Calculated properties

Task: estimate the r²SCAN+rVV10 result for Cs2Rb3CuSb2 in No. 166.
Answer: density of states effective mass for electrons 0.23 m0, effective density of states for electrons at T = 300 K 2.8e+18 cm^-3, energy difference between the first and second conduction bands 0.57 eV, hole eff. mass 2.4 m0, m*_DOS,h 5.8 m0 and 300 K effective density of valence-band states NV 3.5e+20 cm^-3

Task: estimate the r²SCAN+rVV10 result for K6SbO5Br in No. 216.
Answer: density of states effective mass for electrons 0.49 m0, effective density of states for electrons at T = 300 K 8.6e+18 cm^-3, energy difference between the first and second conduction bands 2.29 eV and splitting of the top two valence bands 0.00 eV

Q: What does DFT (r2SCAN) give for Ba2TiPdO6 in Fm-3m?
A: The lowest zone-center optical phonon frequency (negative if imaginary) is 133.1 1/cm, the average lattice thermal conductivity at 300 K is 5.890 W/m-K and the average lattice thermal conductivity of the isotopically pure crystal at 300 K is 5.925 W/m-K.

Q: What does DFT (r2SCAN) give for PdAsO4 in No. 15?
A: The energy offset ΔE to the next same-spin valence band is 0.00 eV.

Q: What does DFT (r2SCAN) give for a neutral Mg-site vacancy in K2MgSnTe4 in No. 121 (pure-element reservoirs, 32-atom supercell)?
A: The ΔEf is 3.9 eV.

Q: What does optB86b-vdW give for epsilon-Cu3Sn in No. 59?
A: The mean density of states in a window of roughly ±0.2 eV centred on EF is 0.264 states/eV per atom.

Q: What does r²SCAN+U give for NiAl2O4 in Imma?
A: The dNN(Al–O) is 1.78 Å and the dNN(Ni–O) is 2.02 Å.

Q: What does DFT (PBEsol) give for InYSn2 in No. 123?
A: The lowest zone-center optical phonon frequency (negative if imaginary) is 73.12 1/cm.

Q: What does DFT (r2SCAN) give for PbCdOCl2 in No. 14 (for T = 300 K)?
A: The phonon frequency below which 50% of the heat is carried is 27 1/cm and the phonon frequency below which 90% of the heat is carried is 197 1/cm.

Task: estimate the DFT (PBEsol) result for half-Heusler VFeSb (+1% axial strain in the [001] direction).
Answer: lowest zone-center optical phonon frequency (negative if imaginary) 211.3 1/cm, average lattice thermal conductivity at 300 K 22.63 W/m-K, κL perpendicular to c at 300 K 22.79 W/m-K, c-axis phonon thermal conductivity κph at T = 300 K 22.31 W/m-K and average lattice thermal conductivity of the isotopically pure crystal at 300 K 22.83 W/m-K
When unstrained VFeSb (F-43m) is measured, the thermal conductivity is 13 W/(m K) (300 K). When unstrained VFeSb (half-Heusler, F-43m) is measured, the thermal conductivity is 13 W/(m K) (298 K).

Task: estimate the r²SCAN+U result for CaVSiO5 in No. 15.
Answer: total magnetic moment per atom 0.0 Bohr magnetons per atom

Task: estimate the hybrid DFT (HSE06) result for Au on La's site in amorphous La2O3 (mean over sites) (remark: this method missed its lab check; a learned potential made the glass; only 2 of 5 sites gave a value).
Answer: E_vert(-2→-1) referenced to the valence band maximum 0.42 eV and Ec − E_vert(-2→-1) 4.26 eV

Task: estimate the a learned potential, on a structure that the potential relaxed and DFT didn't result for SrCd15Zn16OTe31 in No. 8.
Answer: V_MLIP (MLIP-relaxed geometry, not DFT-relaxed) 30.47 A^3/atom, MLIP formation energy (MLIP-relaxed structure, no DFT relaxation) -0.601 eV/atom and ML-potential decomposition energy (negative if stable, structure relaxed by the potential and not by DFT) 40 meV/atom

Q: What does DFT (r2SCAN) give for SrPtAg in P21/c?
A: The plasma frequency is 2.79 eV, the rms band velocity at the Fermi level is 5.25 ×10⁵ m/s, the ρ0λ product is 36.5 ×10⁻¹⁶ Ω m², the ħω_p,min is 2.40 eV, the ħω_p (max) is 3.19 eV and the resistivity × MFP along the best axis is 27.1 ×10⁻¹⁶ Ω m².

Task: estimate the DFT (r2SCAN) result for V2W3Mo4 in No. 164.
Answer: R at λ = 450 nm 56 %, R at λ = 550 nm 56 %, R at λ = 633 nm 58 % and R at λ = 650 nm 59 %

Task: estimate the r²SCAN with HSE06 band edges result for a Sr-site vacancy in Sr2ZnS3 in No. 62 (crystallographic site 4c, frac. coords. [0.24, 0.25, 0.96]) (remark: further charges may be stable).
Answer: transition level ε(2+/0) measured from the VBM 0.66 eV, transition level ε(2+/0) measured down from the CBM 2.72 eV, transition level ε(0/2-) measured from the VBM 1.02 eV and transition level ε(0/2-) measured down from the CBM 2.36 eV

Task: estimate the DFT (r2SCAN) result for MgTiN2 in No. 166.
Answer: conduction-band effective mass 0.49 m0

Q: What does DFT (r2SCAN) give for TcPt3O6 in No. 65 ((010)-plane biaxial strain: +1.5%)?
A: The longest O–neighbour distance in the first coordination sphere is 2.542 Å and the strain along the (010) plane normal is -1.295 %.

Task: estimate the Eliashberg theory (on r²SCAN's linear response, with PBEsol's spin-orbit correction) result for WRu3 in No. 187.
Answer: linear specific heat coefficient γel (r2SCAN, incl. any SOC correction) 17.99 mJ/(mol K²), r2SCAN superconducting critical temperature from the anisotropic Eliashberg equations with any spin–orbit coupling (SOC) correction applied 8.6 K, λe-ph 0.83, isotropic Eliashberg Tc 8.4 K, relative width of the superconducting gap distribution on the Fermi surface in r2SCAN, with any spin-orbit coupling correction 27 % and clean-limit London penetration depth (r2SCAN, with any spin-orbit correction) 39 nm

Q: What does DFT (r2SCAN) give for InTi2O5 in No. 12?
A: The total magnetic moment per atom is 0.0 Bohr magnetons per atom.

Q: What does HSE06 + spin-orbit coupling give for holes in α-tin?
A: The peak relaxation-time-normalized power factor at 300 K with S at least 100 μV K⁻¹ in absolute value is 2.9 ×10¹⁰ W/(m K² s), the peak relaxation-time-normalized power factor at 600 K with S at least 100 μV K⁻¹ in absolute value is 12 ×10¹⁰ W/(m K² s) and the peak relaxation-time-normalized power factor at 900 K with S at least 100 μV K⁻¹ in absolute value is 27 ×10¹⁰ W/(m K² s).

Q: What does r²SCAN+U shifted to the HSE06 gap give for SrMnTi(PO4)3 in No. 9?
A: The refractive index for 589 nm light polarised at an angle of 7° to the a-axis is 1.81, the index of refraction along b at a wavelength of 589 nm is 1.85 and the index of refraction at 589 nm almost perpendicular to the ab-plane is 1.87.

Q: What does dielectric-dependent PBE0 give for amorphous Al0.6Si0.4O0.38N0.88 on GaN (remark: a learned potential made the glass)?
A: The theoretical dielectric film band gap (Eg) is 4.97 eV.

Task: estimate the DFT (r2SCAN) result for Ca3Au3Al in C2/m.
Answer: interband imaginary permittivity ε″ at 0.5 eV 93, interband imaginary permittivity ε″ at 0.75 eV 52, interband imaginary permittivity ε″ at 1 eV 36, interband imaginary permittivity ε″ at 1.25 eV 24, interband imaginary permittivity ε″ at 1.5 eV 17 and interband imaginary permittivity ε″ at 2 eV 9.5